DFT results

formula & space group & functional & result & measured \\
\hline
Ca$_{2}$CuIrO$_{6}$ (calcium copper iridium oxide) & P2$_{1}$/c & r²SCAN & energy above hull 28 meV/atom; cohesive energy 5.05 eV/atom; states at Fermi level 0.10 per eV per atom; unenhanced Sommerfeld coefficient 2.4 mJ/(mol K²); density 6.31 g/cm³; formation energy with spin-orbit coupling -1.835 eV/atom & - \\
SrCoGe$_{2}$ (strontium cobalt germanide) & R$\bar{3}$m & r²SCAN & energy above hull 86 meV/atom; cohesive energy 3.92 eV/atom; states at Fermi level 0.56 per eV per atom; unenhanced Sommerfeld coefficient 5.32 mJ/(mol K²); density 6.02 g/cm³ & - \\
ZrRhSi3 & Cmmm & r²SCAN & energy above hull 45 meV/atom; cohesive energy 5.72 eV/atom; states at Fermi level 0.29 per eV per atom; unenhanced Sommerfeld coefficient 3.45 mJ/(mol K²); density 5.68 g/cm³ & - \\
intermetallic Pd$_{3}$GaBi$_{2}$ & Cmc2$_{1}$ & r²SCAN & energy above hull 49 meV/atom; cohesive energy 3.66 eV/atom; states at Fermi level 0.26 per eV per atom; unenhanced Sommerfeld coefficient 3.72 mJ/(mol K²); density 11.07 g/cm³; formation energy with spin-orbit coupling -0.340 eV/atom & - \\
LaYPdAg & F-43m & r²SCAN & energy above hull 77 meV/atom; cohesive energy 4.27 eV/atom; states at Fermi level 0.76 per eV per atom; unenhanced Sommerfeld coefficient 7.20 mJ/(mol K²); density 7.50 g/cm³ & - \\
intermetallic TiAl$_{8}$ & I4/mmm & r²SCAN & energy above hull 95 meV/atom; cohesive energy 3.81 eV/atom; states at Fermi level 0.60 per eV per atom; unenhanced Sommerfeld coefficient 12.69 mJ/(mol K²); density 3.05 g/cm³ & - \\
MgIrB & P-6m2 & r²SCAN & energy above hull 58 meV/atom; cohesive energy 5.45 eV/atom; states at Fermi level 0.25 per eV per atom; unenhanced Sommerfeld coefficient 1.77 mJ/(mol K²); density 8.86 g/cm³; formation energy with spin-orbit coupling -0.422 eV/atom & - \\
Re$_{7}$B$_{3}$ (rhenium boride) & P6$_{3}$mc & r²SCAN & energy above hull 12 meV/atom; cohesive energy 7.38 eV/atom; states at Fermi level 0.47 per eV per atom; unenhanced Sommerfeld coefficient 11.2 mJ/(mol K²); density 18.63 g/cm³; formation energy with spin-orbit coupling -0.203 eV/atom & Sommerfeld coefficient = 21.5 mJ/(mol K²) (from the heat capacity, on a polycrystal), density = 18.629 g/cm³ (X-ray) \\
ZnGa5 & Cmmm & r²SCAN & energy above hull 130 meV/atom; cohesive energy 2.48 eV/atom; states at Fermi level 0.33 per eV per atom; unenhanced Sommerfeld coefficient 4.68 mJ/(mol K²); density 6.67 g/cm³ & - \\
Na$_{2}$ScIrO$_{6}$ (sodium scandium iridium oxide) & I4/m & r²SCAN & energy above hull 31 meV/atom; cohesive energy 4.86 eV/atom; states at Fermi level 0.43 per eV per atom; unenhanced Sommerfeld coefficient 10.2 mJ/(mol K²); density 5.41 g/cm³; formation energy with spin-orbit coupling -1.839 eV/atom & - \\
Sr$_{3}$Ca$_{5}$Mn$_{7}$FeO$_{24}$ & Cm & r2SCAN+U & energy above hull 43 meV/atom; states at Fermi level 0.05 per eV per atom; unenhanced Sommerfeld coefficient 4.4 mJ/(mol K²); density 5.01 g/cm³ & - \\
ZrTi3Ni2 & C2/m & r²SCAN & energy above hull 83 meV/atom; cohesive energy 5.05 eV/atom; states at Fermi level 0.81 per eV per atom; unenhanced Sommerfeld coefficient 11.52 mJ/(mol K²); density 6.24 g/cm³ & - \\